Benchmark for gray antimony (Sb)

Longitudinal speed of sound. Calculations give 3.138 km/s with PET-MAD-S 1.6 (machine-learned potential), 3.27 km/s with optB88-vdW, 3.53 km/s with vdW-DF-cx, 2.98 km/s with revPBE, 3.22 km/s with PBE, 3.205 km/s with PET-OMat-S (machine-learned potential), 3.254 km/s with PET-OMAD-S (machine-learned potential), 3.513 km/s with PBEsol, 2.77 km/s with BEEF-vdW, 3.23 km/s with r2SCAN, 3.37 km/s with rev-vdW-DF2, 3.65 km/s with LDA, 3.64 km/s with OFR2 and 2.58 km/s with vdW-DF2. Experiment gives 3.4 km/s (solid, probably near melting point) and 3140 m/s, or 3.14 km/s (rhombohedral, 293 K).

Density. Calculations give 6.59 g/cm³ with r2SCAN+rVV10, 6.6 g/cm³ with r2SCAN+D3(BJ), 6.52 g/cm³ with optB86b-vdW, 6.56 g/cm³ with r2SCAN+D4, 6.45 g/cm³ with rev-vdW-DF2, 6.363 g/cm³ with PBE, 6.873 g/cm³ with LDA, 6.782 g/cm³ with PBEsol and 6.399 g/cm³ with r2SCAN. Measurements give 6.69 g/cm³ (grey) and 6691 kg/m³, or 6.691 g/cm³ (293 K).

Young's modulus. Calculations give 59 GPa with r2SCAN, 40.44 GPa with MACE-MPA-0 (machine-learned potential), 78.4 GPa with PBE+D3, 64.8 GPa with PBE0, 41.57 GPa with SevenNet-l3i5 (machine-learned potential), 66.4 GPa with vdW-DF3-opt2, 64.4 GPa with rev-vdW-DF2, 60.8 GPa with r2SCANh, 72.07 GPa with PBEsol, 57.7 GPa with PBE, 79.2 GPa with HSEsol, 81.4 GPa with MS2, 71.95 GPa with LDA and 28.2 GPa with vdW-DF2. Experiment gives 80 GPa (293 K).

Lattice constant a. Calculations give 4.256 Å with HSE06+D3, 4.326 Å with AM05, 4.398 Å with RPBE, 4.293 Å with LDA, 4.338 Å with MS2, 4.324 Å with PBEsol, 4.322 Å with PBE+D3, 4.368 Å with rev-vdW-DF2, 4.377 Å with PBE, 4.308 Å with PBE0, 4.327 Å with r2SCAN+D4, 4.341 Å with SCAN, 4.342 Å with r2SCAN and 4.29 Å with HSEsol. Measurements give 4.307 Å (A7, 299 K), 4.308 Å (301 K, X-ray diffraction) and 4.31 Å (arsenic structure, 299 K, X-ray diffraction).

Entropy at 300 K. Calculations give 46.11 J/(K mol Sb) with PBEsol and 45.14 J/(K mol Sb) with PET-OMAD-S (machine-learned potential). In the lab it is 45.7 J/(mol K) (standard entropy, 298.15 K, evaluated compilation).

Shear modulus. Calculations give 30 GPa with vdW-DF-cx, 26.8 GPa with PBE0, 23.62 GPa with PBE, 29.29 GPa with PBEsol, 24.6 GPa with r2SCAN, 29.3 GPa with r2SCAN+D3, 15.76 GPa with SevenNet-l3i5 (machine-learned potential), 29.29 GPa with LDA, 29.4 GPa with AM05, 17.9 GPa with RPBE, 27 GPa with r2SCAN+rVV10, 31.4 GPa with SCAN, 39.2 GPa with HSE06+D3 and 24.7 GPa with r2SCAN0. Measurements give 20 GPa (trigonal).

C44. Calculations give 41.66 GPa with PBEsol, 35.9 GPa with optB86b-vdW, 30 GPa with r2SCAN, 41.7 GPa with vdW-DF-cx, 19.4 GPa with RPBE, 28.06 GPa with PBE, 39.55 GPa with LDA, 10.6 GPa with vdW-DF2, 38.9 GPa with r2SCAN+D3, 34.6 GPa with PBE0, 44.6 GPa with HSEsol, 61.1 GPa with HSE06+D3, 38.7 GPa with OFR2 and 46.3 GPa with PBE+D3. Measurements give 39.5 GPa (295 K, quoted from Pace et al.) and 39.6 GPa (trigonal, single crystal, 298 K).

Lattice thermal conductivity at 300 K. Calculations give 6.1 W/(m K) with r2SCAN+rVV10. Experiment gives 0.255 W/(cm K), or 25.5 W/(m K) (thermal conductivity, 273 K) and 24.3 W/(m K) (thermal conductivity, rhombohedral, 298 K).

Highest zone-center phonon (calculated without LO-TO splitting). Calculations give 146 cm⁻¹ with PBE, 54.29 cm⁻¹ with CHGNet 0.3.0 (machine-learned potential), 146.1 cm⁻¹ with LDA, 153 cm⁻¹ with r2SCAN+rVV10, 142.7 cm⁻¹ with PBE+D3(BJ), 146 cm⁻¹ with vdW-DF3-opt2, 167.2 cm⁻¹ with HSE06, 167.9 cm⁻¹ with HSE12s, 157.4 cm⁻¹ with r2SCAN, 148.8 cm⁻¹ with PET-OMat-S (machine-learned potential), 146 cm⁻¹ with PBE+D3, 150.1 cm⁻¹ with SevenNet-l3i5 (machine-learned potential), 137.9 cm⁻¹ with PBEsol and 160.1 cm⁻¹ with PET-MAD-S 1.6 (machine-learned potential). In the lab it is 149.8 cm⁻¹ (A7 (Sb-I), 300 K, Raman spectroscopy).

C11. Calculations give 79.63 GPa with PET-OMat-S (machine-learned potential), 102.7 GPa with LDA, 96.4 GPa with optB86b-vdW, 94.1 GPa with rev-vdW-DF2, 86.3 GPa with rVV10, 88.81 GPa with PBE, 100.9 GPa with PBEsol, 106 GPa with PBE+D3, 105 GPa with r2SCAN+D3, 81.7 GPa with revPBE, 103 GPa with PBE0, 95.5 GPa with vdW-DF3-opt2, 113 GPa with revPBE+D3 and 104 GPa with r2SCAN0. Experiment gives 101 GPa (trigonal, single crystal, 298 K).